## EuCu5 (P6/mmm, at 2 K, by magnetisation measurements, on a single crystal)
Experimental results
direction of the moments: along c